DFT results

Calculations on Mg5Ir6Al (No. 71) with vdW-DF-cx yield a V/N of 14.5 Å3/atom.
Calculations on ScPd6Au (No. 123) with r²SCAN yield a real dielectric function ε1(633 nm) of 3.8 and an ε″(633 nm) of 18.
Calculations on garnet-type Li3Pr3W2O12 with r²SCAN yield a formation energy per atom of -2.94 eV per atom.
With r2SCAN+rVV10, we obtain for rhombohedral CaSnF6(11-20) on top of tetragonal HfO2(001) a work of separation of 1.26 J m-2, a minimum interfacial distance of 1.95 Å and an interface dipole barrier of 0.192 eV.
Calculations on interstitial Cu in BiCu3S3 (P212121) with r2SCAN with HSE06 band edges yield a number of singly occupied orbitals in the +1 charge state of 0.00, a number of singly occupied orbitals in the 0 charge state of 1 and a number of singly occupied orbitals in the -1 charge state of 0.00.
With r²SCAN, we obtain for SrScZn2Ga2 (No. 164) an elastic stiffness C11 of 158 GPa, an elastic stiffness C12 of 32.7 GPa, an elastic stiffness C13 of 25.9 GPa, an elastic stiffness C33 of 91.2 GPa, an elastic stiffness C44 of 34.8 GPa and an elastic stiffness C14 of 3.3 GPa.
Calculations on holes in V2O5 (Fdd2) with HSE06 + SOC (remark: The holes are so heavy that they may hop rather than move in bands, which the calculation assumes) yield a peak relaxation-time-normalized power factor at room temperature of 11 ×10¹⁰ W/(m K² s), a peak relaxation-time-normalized power factor at 600 K of 12 ×10¹⁰ W/(m K² s) and a peak relaxation-time-normalized power factor at 900 K of 12 ×10¹⁰ W/(m K² s).
With r2SCAN+rVV10, we obtain for CaPtBr5 (C2/c) a volume-normalised absorption cross-section of a small spherical particle in water over 400–700 nm of 18 μm²/μm³ and a volume-normalised absorption cross-section of a small spherical particle in water over 700–1350 nm of 12 μm²/μm³.
With r²SCAN, we obtain for chromium(III) phosphide (No. 187) a root-mean-square Fermi speed ⟨v_F²⟩^(1/2) of 4.36 10⁵ m/s, an intraband plasma frequency for a-axis polarisation of 4.25 eV, an unscreened plasma frequency along b of 4.25 eV and a ħω_p,c of 4.58 eV.
Calculations on Y4AsSe3 (No. 139) with r²SCAN yield a wavelength of the dip in reflectivity of 530 nm and a reflectance at the local minimum of the reflection spectrum of 7 %.
With r2SCAN+rVV10, we obtain for bismuth tellurium chloride (No. 186) a shear modulus G of 12.7 GPa, an E-modulus of 32.4 GPa, a transverse contraction ratio of 0.27, a crystal density of 6.23 g/cc, a bulk modulus under hydrostatic loading of 21.4 GPa and a universal anisotropic index of 0.75. When BiTeCl (P63mc) is measured, the bulk modulus is 29 GPa (hexagonal layered low-pressure phase, high-pressure powder XRD).
With r2SCAN+rVV10, we obtain for a-Si0.56La0.3Ti0.14O1.85 (remark: a learned potential made the glass) a harmonic specific heat at 100 K of 0.213 J g⁻¹ K⁻¹, a harmonic specific heat at 150 K of 0.315 J g⁻¹ K⁻¹, a harmonic specific heat at 200 K of 0.395 J g⁻¹ K⁻¹, a harmonic specific heat at 250 K of 0.459 J g⁻¹ K⁻¹, a harmonic specific heat at room temperature of 0.511 J g⁻¹ K⁻¹ and a harmonic specific heat at 400 K of 0.585 J g⁻¹ K⁻¹.